[GW (G0W0 from PBE)] K2NiF4-type Sr2TiO4: theoretical band gap = 3.86 eV; vs observed: band gap 3.52 eV (powder, 295 K, diffuse reflectance)
[r2SCAN+D3] TaHS2 (Cm): theoretical lowest direct bandgap = 1.01 eV